monoclinic Ga2O3 in #9 by DFT-HSE06 -> calculated energy band gap 4.34 eV; vs observed: Ga2O3 (C2/m): band gap = 4.8 eV
diamond cubic Si in Fd-3m, at 3 GPa by DFT-HSE06 -> calculated energy band gap 1.12 eV; vs observed: Si (diamond cubic, Fd-3m) at ambient pressure: band gap = 1.1 eV
tetragonal RbLaO4 in #122 by DFT-HSE06 -> calculated energy band gap 5.32 eV
trigonal Hg2Nb4C3 in #164 by r2SCAN+rVV10 -> calculated energy band gap 0.00 eV
trigonal TiNa2Cl6 in #162 by r2SCAN+rVV10 -> calculated energy band gap 2.36 eV
tetragonal AlIn2As2Sb in #119 by PBEsol0 -> calculated energy band gap 1.15 eV
tetragonal V2OCl2 in #139 by DFT-r2SCAN -> calculated energy band gap 0.87 eV
monoclinic AlCdSiN3 in #9 by HSEsol -> calculated energy band gap 3.28 eV
ZnO in F-43m, -3% uniaxial strain along [111] by GW (G₀W₀@PBE) -> calculated energy band gap 1.78 eV; vs observed: unstrained ZnO (zinc blende, F-43m): band gap = 3.27 eV
triclinic ICl3 in #2 by r2SCAN+rVV10 -> calculated energy band gap 1.75 eV
defect chalcopyrite Al2CdTe4 by DD-RSH-CAM with spin-orbit coupling -> calculated energy band gap 2.61 eV
Ge3Si in R3m, (11-20) surface, 9.9 Å film, hydrogen-capped by HSE06@PBE -> calculated energy band gap 1.59 eV
orthorhombic AgPd4Ba in #65 by DFT-r2SCAN -> calculated energy band gap 0.00 eV
monoclinic SnCdO3 in #12, (001) plane strained biaxially by -1% by DFT-PBE -> calculated energy band gap 0.57 eV; vs observed: unstrained SnCdO3 (Pnma): band gap = 3.0 eV (powder)
monoclinic WSrLiN3 in #9 by DFT-HSE06 -> calculated energy band gap 3.67 eV
trigonal Al2MoV3N2 in #156 by WC -> calculated energy band gap 0.00 eV